Computed values

* NaFeS2 (R3): r2SCAN meta-GGA calculated band gap E$_g$ 1.3 eV
* otavite (CdCO3) (R-3c): DFT (PBE) calculated band gap E$_g$ 2.9 eV
* Cs$_2$AgCuO$_2$ (P2$_1$/c, No. 14): HSE06 hybrid DFT calculated band gap E$_g$ 2.4 eV
* tetragonal CsAgCl$_2$: HSE06 hybrid DFT calculated band gap E$_g$ 3.7 eV; vs experimental value: CsAgCl2 (Cmcm): optical gap = 4.17 eV (powder, UV-vis spectrum)